PBEsol+DMFT run on Co2Ni3Cu in P-3m1, (0001) surface, 6.1 Å film finished: Sommerfeld coefficient γ = 157.26 mJ/(mol K²)
PBEsol+DMFT run on Ga3Rh6Zr2Hf in Immm, No. 71 finished: Sommerfeld coefficient γ = 8.12 mJ/(mol K²)
PBEsol+DMFT run on TiW3 in Immm finished: Sommerfeld coefficient γ = 7.912 mJ/(mol K²)
PBEsol+DMFT run on L10 PtCo, -1% uniaxial deformation along [001] finished: Sommerfeld coefficient γ = 44.22 mJ/(mol K²)
PBEsol+DMFT run on AlNi2Pt in I-4m2, No. 119 finished: Sommerfeld coefficient γ = 16.052 mJ/(mol K²)
PBEsol+DMFT run on IrCo in P-3m1 finished: Sommerfeld coefficient γ = 23.74 mJ/(mol K²)
PBEsol+DMFT run on Co2RuScC in P4/mmm, No. 123, -2% isotropic strain within the (001) plane finished: Sommerfeld coefficient γ = 15.050 mJ/(mol K²)
PBEsol+DMFT run on NiLaO3 in R-3c, No. 167, +2.4% uniaxial deformation along [1-100] finished: Sommerfeld coefficient γ = 9.400 mJ/(mol K²) [observed: NiLaO3 (R-3c): Sommerfeld coefficient = 11.7 mJ/(mol K²) (on a single crystal)]
PBEsol+DMFT run on Ga2Ir2Fe2AlZr in P-4m2, No. 115 finished: Sommerfeld coefficient γ = 10.496 mJ/(mol K²)
PBEsol+DMFT run on Co3AlMo2Ti6 in Cmmm, No. 65 finished: Sommerfeld coefficient γ = 26.94 mJ/(mol K²)
PBEsol+DMFT run on Rh2BaGeAs in Fmm2, No. 42 finished: Sommerfeld coefficient γ = 5.810 mJ/(mol K²)
PBEsol+DMFT run on IrV3N in Pm-3m, No. 221 finished: Sommerfeld coefficient γ = 11.865 mJ/(mol K²)